Calculated properties

CrCuTe<sub>4</sub> [P2/m] | optPBE-vdW | net moment: 0.44 μB/atom
Ni5CuSb2 [R3m], R3m order with 25% unlike pairs | MACE-MPA-0 (machine-learned potential) | energy of formation: -0.03 eV/atom
InSiTe3, sheet, -1.5% biaxial strain in its plane | HSE06 | calculated band gap: 1.48 eV
Ag<sub>3</sub>AsS<sub>4</sub> [Pmn2<sub>1</sub>], point defect S<sub>As</sub> | r²SCAN with HSE06 band edges | transition level above valence band (+1/0): 0.73 eV | transition level below conduction band (+1/0): 0.84 eV | transition level above valence band (0/-1): 1.02 eV | transition level below conduction band (0/-1): 0.55 eV
h-YInO<sub>3</sub>, point defect Si<sub>In</sub>, on 1 of 6 sublattice sites | LDA (remark: doubtful: it includes the strain energy of another functional's geometry) | substitution energy: -2.10 eV
Ti(10-11) (P6<sub>3</sub>/mmc) on top of FePt(101) (P4/mmm) | r²SCAN+rVV10 | shortest distance across: 2.34 Å
Sr<sub>2</sub>HgOsO<sub>6</sub> [R3] | r²SCAN shifted to the HSE06 gap | refractive index at long wavelengths: 2.61 | electronic permittivity: 6.80 | refractive index at 589 nm: 1.64 | birefringence at long wavelengths: 0.791 | birefringence at 589 nm: 0.649 | onset of direct absorption at 1 per μm: 1.44 eV
NiPd6Pt2 [C2/m] | r²SCAN | states at the Fermi level: 1.22 per eV per atom
Ti<sub>2</sub>Ir<sub>6</sub>B [Fm-3m], point defect V<sub>Ir</sub>[0], 36-atom cell, chemical potentials of the pure elements | LDA (remark: doubtful: it includes the strain energy of another functional's geometry) | defect formation energy: 2.51 eV
CrCo2GaC [P4/mmm] | r²SCAN | wavelength (dip in reflectance): 400 nm | reflectance (dip in reflectance): 39 %
SrHgSiS<sub>4</sub> [Ama2] | an estimate of Ce³⁺'s light (PBEsol ΔSCF and a learned potential's force constants) | estimated Stokes shift of Ce³⁺: 0.33 eV | estimated width of each of Ce³⁺'s two emission bands at 300 K: 224 meV
ordered In<sub>0.5</sub>Ga<sub>2.5</sub>As<sub>2</sub> [R3m] | HSE06 with spin–orbit coupling | undoped Seebeck coefficient (300 K): 0 μV/K | undoped Seebeck coefficient (900 K): -1 μV/K
Pb4Bi [P-3m1] | PET-OMat-S (machine-learned potential) | lowest optical phonon at the zone centre (negative if imaginary): 16.11 cm⁻¹
FeCuN [P4/nmm], at p = 4 GPa | r²SCAN | volume: 10.1 Å³/atom
Zn<sub>2</sub>InAl<sub>3</sub>O<sub>8</sub> [R-3m] | G0W0+BSE | refractive index at 589 nm with excitons: 1.826
ThRuAsO [P4/nmm] | PBEsol with the coupling to phonons | Sommerfeld coefficient γ: 14.04 mJ/(mol K²)
CeCs2Cl6 [Fm-3m] | GGA-PBEsol | energy of formation: -2.10 eV/atom; vs observed: CeCs2Cl6 (phase not stated): formation enthalpy = -1974.1 kJ/mol (298 K)
SrCaMnO<sub>4</sub> [I4mm] | r²SCAN+U | distance to the next valence band of its spin: 0.05 eV
wurtzite-derived Mg<sub>2</sub>PN<sub>3</sub>, under biaxial strain of +1% in the (100) plane | GGA-PBEsol | lowest optical phonon at the zone centre (negative if imaginary): 224.2 cm⁻¹ | mean electronic relative permittivity: 4.316 | long-wavelength refractive index (mean over directions): 2.077
ω-Zr [P6/mmm] | PET-OMat-S (machine-learned potential) | lowest optical phonon at the zone centre (negative if imaginary): 84.52 cm⁻¹
pyrochlore Sc<sub>2</sub>Si<sub>2</sub>O<sub>7</sub> | HSE06 | calculated band gap: 5.67 eV
CaLaAuTe3 [Cmcm] | r²SCAN+rVV10 | band centre from the valence band top (filled shells, Te 5s): -10.96 eV | electrons per atom (filled shells, Te 5p): 4.7 | band centre from the valence band top (filled shells, Te 5p): -2.41 eV
NbTiN [P4/nmm], on the lattice of NbCrN | MACE-MPA-0 (machine-learned potential) | bulk modulus: 397 GPa
CdHgBe<sub>4</sub>S<sub>6</sub> [P3m1] | GGA-PBEsol (remark: doubtful) | mean electronic relative permittivity: 6.630 | long-wavelength refractive index (mean over directions): 2.575